{"formula": "matlockite (PbClF)", "sg": "P4/nmm", "xc": "DFT-HSE06", "calculated energy band gap [eV]": 4.60, "observed": "optical gap 4.59 eV (single crystal, transmission edge)"}
{"formula": "LuLaTl2O4", "sg": "P2/m", "xc": "r²SCAN+rVV10", "magnetic moment [μB/atom]": 0.00}
{"formula": "In2SeS", "sg": "R3m", "xc": "r²SCAN+D3(BJ)", "calculated energy band gap [eV]": 0.91}
{"formula": "SnNi2Sc2Te", "sg": "R3m", "xc": "DFT-PBE", "magnetic moment [μB/atom]": 0.00}
{"formula": "AlPS4", "sg": "P222", "xc": "r²SCAN+D4", "cell volume per atom [Å³ per atom]": 25.6, "observed": "volume 23.99 Å³/atom (diffraction)"}
{"formula": "ScYAl2O6", "sg": "P-3m1", "case": "at 5 GPa", "xc": "DFT-PBE", "lattice parameter a [angstrom]": 3.329, "lattice parameter c [angstrom]": 11.48, "calculated density [g/cm³]": 4.275, "average nearest-neighbor distance [angstrom]": 1.923, "smallest first-neighbour distance of oxygen [angstrom]": 1.834, "longest O bond length in the first coordination shell [angstrom]": 1.922}
{"formula": "BaCr2As2", "sg": "I4/mmm", "xc": "DFT-PBE", "remark": "not the ground state", "magnetic moment [μB/atom]": 0.95}
{"formula": "ordered Sr0.5Ca0.5SnO3", "sg": "Imm2", "xc": "a calculation of effective masses (r²SCAN on HSE06's structure, without spin-orbit coupling)", "hole effective mass in the lightest direction [m₀]": 1.64, "highest hole effective mass in any crystal direction [m₀]": 4.70, "energy separation to the next band at the valence band maximum [eV]": 0.29, "minimum CB to CB+1 separation ΔE_min around the CBM [eV]": 3.46, "closest approach in energy of the top valence band to the next lower band around the VBM [eV]": 0.13}
{"formula": "bcc K", "case": "at a pressure of 6 GPa", "xc": "DFT-PBE", "C44 [GPa]": 6.22, "VRH Poisson's ratio": 0.430, "longitudinal acoustic velocity (polycrystalline average) [km s⁻¹]": 4.049, "isotropic aggregate VS [km s⁻¹]": 1.420, "θD from elastic constants [K]": 139.3, "observed": "K (bcc, Im-3m) at ambient pressure: C44 1.88 GPa (single crystal, 295 K, adiabatic), Poisson's ratio 0.35 (298 K, annealed), longitudinal speed of sound 2600 m/s, or 2.6 km/s (293 K), Debye temperature 100 K (298 K); K (cubic, Im-3m) at ambient pressure: transverse speed of sound 1.12 km/s (0 K)"}
{"formula": "Ga4Ir5Co3Mn4", "sg": "P-43m", "xc": "DFT-r2SCAN", "largest atomic magnetic moment [μB]": 3.63, "Js [T]": 0.00, "magnitude of the spin polarisation of the Fermi-level density of states [%]": 0.0, "ferromagnetic stabilization energy relative to the lowest competing magnetic order [meV per magnetic atom]": -24.8}
{"formula": "ZrSeTe", "sg": "P3m1", "case": "freestanding sheet, 1-layer slab", "xc": "PBE+D3(BJ)", "cleavage energy [J m-2]": 0.49}
{"formula": "InAlN2", "sg": "R3m", "case": "+0.5% biaxial strain in the (0001) plane", "xc": "DFT-PBEsol", "calculated energy band gap [eV]": 0.81, "observed": "Al0.5In0.5N (alloy, wurtzite, P63mc): optical gap 2.56 eV (film, sputtered on sapphire, degenerate n-type 10^20-10^21 cm-3, Burstein-Moss shifted)"}
{"formula": "InGaTe2", "sg": "I4/mcm", "case": "+2.4% biaxial strain in the (001) plane", "xc": "DFT-PBEsol", "ΔE vs. the undeformed cell [meV per atom]": 4.975, "mean in-plane stress (negative in compression) [GPa]": 1.150}
{"formula": "half-Heusler RuVSb", "case": "temperature: 300", "xc": "Boltzmann equation in PET-MAD, on a structure that the potential relaxed and DFT didn't", "relative coherence contribution to the lattice thermal conductivity at 300 K (BTE, machine-learned potential) [%]": 1, "MLIP-BTE ratio of four-phonon to total scattering for heat-conducting modes at T = 300 K [%]": 8, "phonon MFP at 50% of cumulative κL at 300 K from the Boltzmann transport equation with an MLIP [nm]": 41.0}
{"formula": "B2As4O9", "sg": "P63", "xc": "DFT-HSE06", "calculated Eg (direct) [eV]": 4.77}
{"formula": "Au2Ca", "sg": "I4/mmm", "case": "wavelength: 633, thickness: 10", "xc": "PBE, from the optical spectrum", "Drude plasma frequency [eV]": 4.78}
{"formula": "CrSb2S4Br", "sg": "C2/m", "xc": "DFT-HSE06", "calculated energy band gap [eV]": 1.66}
{"formula": "cubic perovskite TaKO3", "xc": "HSE06@PBE", "calculated energy band gap [eV]": 3.90, "observed": "band gap 3.6 eV (perovskite)"}
{"formula": "AlNaP2O7", "sg": "P21/c", "xc": "DFT-HSE06", "calculated Eg (direct) [eV]": 7.30}
{"formula": "Nb2Sr2O7", "sg": "Cmc21", "xc": "DFT-r2SCAN", "calculated density [g/cm³]": 5.14, "energy above the convex hull of competing phases [meV per atom]": -9, "cohesive energy per atom [eV/atom]": 6.50, "observed": "density 5.1 g/cm³ (X-ray density)"}
{"formula": "CrPt2O6", "sg": "Pm", "xc": "r²SCAN+U", "cell volume per atom [Å³ per atom]": 10.4}
{"formula": "ordered Ta0.5Nb0.5Si", "sg": "Fm-3m", "xc": "PET-OMat-S (machine-learned potential)", "lowest optical-branch frequency at the BZ center (negative for an imaginary mode) [cm⁻¹]": 92.55}
{"formula": "LuOI", "sg": "P4/nmm", "xc": "r²SCAN+rVV10", "sliding energy barrier [meV Å⁻²]": 4.85, "interlayer sliding barrier (at the harder gap if there are two) [meV Å⁻²]": 4.85}
{"formula": "TlClO3", "sg": "R3m", "case": "spin-unpolarized", "xc": "r²SCAN+rVV10", "calculated Eg (direct) [eV]": 4.84}